We ran r²SCAN on rhombohedral sodium indium sulfide NaInS$_2$ in R-3m and found that its calculated E$_g$ (direct) is 2.50 eV.

When orthorhombic lithium barium lutetium selenide LiBaLuSe$_3$ in Cmcm is calculated with r²SCAN+rVV10, the calculated E$_g$ (direct) is 2.00 eV.

We ran r²SCAN on RaIF in P4/nmm and found that its calculated E$_g$ (direct) is 4.74 eV.

We ran HSE06 on rhombohedral Sr$_6$Si$_2$NH in R-3 and found that its calculated E$_g$ (direct) is 1.03 eV.

We ran HSE06 on triclinic rubidium chromium nitride Rb$_3$CrN$_3$ in P-1 and found that its calculated E$_g$ (direct) is 1.81 eV.

When hexagonal CsSiBO$_4$ in P6$_3$mc is calculated with PBE, the calculated E$_g$ (direct) is 5.56 eV.

When orthorhombic LiMgN is calculated with HSE06, the calculated E$_g$ (direct) is 3.49 eV. Experiment gives LiMgN (alloy, Fm-3m) a band gap of 3.2 eV (photoacoustic spectroscopy).

When trigonal cadmium indium chloride CdIn$_2$Cl$_6$ in P312 is calculated with HSE06, the calculated E$_g$ (direct) is 3.16 eV.

We ran HSE06 on trigonal lithium thorium phosphide Li$_2$ThP$_2$ in P-3m1 and found that its calculated E$_g$ (direct) is 1.95 eV.

When LiTlCl4 in I-4 is calculated with HSE06, the calculated E$_g$ (direct) is 3.61 eV.

When Y2ZrO5 in P-1 is calculated with r²SCAN, the calculated E$_g$ (direct) is 4.61 eV.

When cubic potassium copper rhodium chloride K$_2$CuRhCl$_6$ in Fm-3m is calculated with HSE06, the calculated E$_g$ (direct) is 2.06 eV.